Crystal  Space group  Method  Remark  Atomic volume [A^3/atom]  lab value
Mn(SO$_{4}$)$_{2}$  R3  r2SCAN+U  -  12.3  -
VSe  P6$_{3}$/mmc  MACE-MPA-0 (machine-learned potential)  not the ground state  17.9  volume = 16.59 Å³/atom (diffraction)
NiPdZn$_{2}$As$_{2}$  P$\bar{4}$m2  HSE06  -  16.1  -
UCo$_{2}$Ge$_{2}$  I4/mmm  PET-OMat-S (machine-learned potential)  -  15.7  volume = 15.81 Å³/atom (diffraction)
Cd(NH$_{3}$)$_{2}$F$_{2}$  C2/m  r2SCAN+D4  -  8.7  -
NaNb$_{4}$(PO$_{4}$)$_{6}$  R$\bar{3}$  r²SCAN  -  14.0  -
BaAg$_{2}$GeSe$_{3}$S  Cm  r²SCAN  -  26.1  -
CrSn4  Im-3m  MACE-MPA-0 (machine-learned potential)  -  25.1  -